HSE06 run on Fr3KTe2O8 (space group P-3m1) finished: computed band gap = 4.68 eV
HSE06 run on KUSe2Cl (space group P21/m) finished: computed band gap = 2.25 eV
HSE06 run on NpPt2 (space group Fd-3m) finished: computed band gap = 0.00 eV
r2SCAN run on ordered InP0.4Sb0.6 (space group R3m) finished: computed band gap = 0.00 eV
HISS run on ordered Cd0.8Hg0.2Se0.2Te0.8 (space group Cm), (0 1 0) facet, 6.8 Å film finished: computed band gap = 2.28 eV
HSE06 run on orthorhombic Pr2SiO4Te (remark: 4f levels left out) finished: computed band gap = 2.88 eV
HSE06 run on SmCuSn (space group P63mc) (remark: 4f levels left out) finished: computed band gap = 0.00 eV
HSE06 run on BrF5 (space group Cmc21) finished: computed band gap = 5.27 eV
HSE06 run on Na4UO5 (space group I4/m) finished: computed band gap = 4.10 eV
r2SCAN run on KTiCd5 (space group P1) finished: computed band gap = 0.00 eV
HSE06 run on Cd3BeSeTe3 (space group Pmm2), on the lattice of Hg3BeSeTe3 finished: computed band gap = 1.78 eV
r2SCAN run on CoRuSe4 (space group P21/c) finished: computed band gap = 0.00 eV
r2SCAN run on In6AsP3Sb2 (space group P1) finished: computed band gap = 0.21 eV
r2SCAN run on Co2Pt (space group Cm) finished: computed band gap = 0.00 eV
HSE06+D3(BJ) run on ordered CuSbSe0.75S0.25Te (space group Pm), -3% biaxial strain in the (001) plane finished: computed band gap = 0.86 eV
r2SCAN-L run on Gd2CuO4 (space group I4/mmm), at 8 GPa finished: computed band gap = 0.00 eV; vs expt.: Gd2CuO4 (I4/mmm) at ambient pressure: band gap = 1.41 eV (powder, diffuse reflectance)